Q: What does r2SCAN, harmonic give for La3Ni2Si3 in Cmcm?
A: The S_vib(298 K, r2SCAN) is 279.2 J/(mol K), the largest vibrational wavenumber at the Brillouin-zone centre (r2SCAN, LO shift omitted) is 394 cm^-1, the largest imaginary phonon frequency (r2SCAN, given as negative, 0 if none) is 0 cm^-1, the frequency of the lowest-lying optic mode at the Brillouin-zone centre (r²SCAN, imaginary taken as negative) is 46 cm^-1, the avg. phonon freq. (DFT, r2SCAN) is 165 cm^-1 and the E_ZPE (r2SCAN) is 30.7 meV per atom.

Q: What does r2SCAN, harmonic give for In6TeO12 in R-3?
A: The S_vib(298 K, r2SCAN) is 388 J/(mol K), the largest vibrational wavenumber at the Brillouin-zone centre (r2SCAN, LO shift omitted) is 725 cm^-1, the largest imaginary phonon frequency (r2SCAN, given as negative, 0 if none) is 0 cm^-1, the frequency of the lowest-lying optic mode at the Brillouin-zone centre (r²SCAN, imaginary taken as negative) is 95 cm^-1, the avg. phonon freq. (DFT, r2SCAN) is 345 cm^-1 and the E_ZPE (r2SCAN) is 64.2 meV per atom.

In the lab, NiCrO4 (Cmcm) shows a highest zone-centre phonon of 925 cm⁻¹ (powder, infrared absorption).
Q: What does harmonic phonons (r2SCAN, with PBEsol+U's Born charges) give for NiCrO4 in Cmcm?
A: The S_vib(298 K, r2SCAN) is 102.6 J/(mol K), the r2SCAN harmonic phonon heat capacity at 298 K is 107.4 J/(mol K), the largest vibrational wavenumber at the Brillouin-zone centre (r2SCAN, LO shift omitted) is 976 cm^-1, the largest imaginary phonon frequency (r2SCAN, given as negative, 0 if none) is 0 cm^-1, the frequency of the lowest-lying optic mode at the Brillouin-zone centre (r²SCAN, imaginary taken as negative) is 155 cm^-1 and the avg. phonon freq. (DFT, r2SCAN) is 418 cm^-1.

Task: estimate the r2SCAN, harmonic result for AgCuZnSnTe4 in I-4.
Answer: S_vib(298 K, r2SCAN) 354.4 J/(mol K), largest vibrational wavenumber at the Brillouin-zone centre (r2SCAN, LO shift omitted) 187 cm^-1, largest imaginary phonon frequency (r2SCAN, given as negative, 0 if none) 0 cm^-1, frequency of the lowest-lying optic mode at the Brillouin-zone centre (r²SCAN, imaginary taken as negative) 41 cm^-1, avg. phonon freq. (DFT, r2SCAN) 112 cm^-1 and E_ZPE (r2SCAN) 20.8 meV per atom

Q: What does r2SCAN, harmonic give for Fe3NiP4 in Pm?
A: The S_vib(298 K, r2SCAN) is 170.4 J/(mol K), the largest vibrational wavenumber at the Brillouin-zone centre (r2SCAN, LO shift omitted) is 435 cm^-1, the largest imaginary phonon frequency (r2SCAN, given as negative, 0 if none) is 0 cm^-1, the frequency of the lowest-lying optic mode at the Brillouin-zone centre (r²SCAN, imaginary taken as negative) is 159 cm^-1, the avg. phonon freq. (DFT, r2SCAN) is 278 cm^-1 and the E_ZPE (r2SCAN) is 51.7 meV per atom.

Q: What does r2SCAN, harmonic give for TiMnH4 in P4/mmm?
A: The S_vib(298 K, r2SCAN) is 60.6 J/(mol K), the largest vibrational wavenumber at the Brillouin-zone centre (r2SCAN, LO shift omitted) is 1378 cm^-1, the largest imaginary phonon frequency (r2SCAN, given as negative, 0 if none) is 0 cm^-1, the frequency of the lowest-lying optic mode at the Brillouin-zone centre (r²SCAN, imaginary taken as negative) is 186 cm^-1, the avg. phonon freq. (DFT, r2SCAN) is 830 cm^-1 and the E_ZPE (r2SCAN) is 154.3 meV per atom.

Task: estimate the r2SCAN, harmonic result for Sr4AuZn3 in Pmm2.
Answer: S_vib(298 K, r2SCAN) 383.2 J/(mol K), largest vibrational wavenumber at the Brillouin-zone centre (r2SCAN, LO shift omitted) 151 cm^-1, largest imaginary phonon frequency (r2SCAN, given as negative, 0 if none) 0 cm^-1, frequency of the lowest-lying optic mode at the Brillouin-zone centre (r²SCAN, imaginary taken as negative) 42 cm^-1, avg. phonon freq. (DFT, r2SCAN) 89 cm^-1 and E_ZPE (r2SCAN) 16.6 meV per atom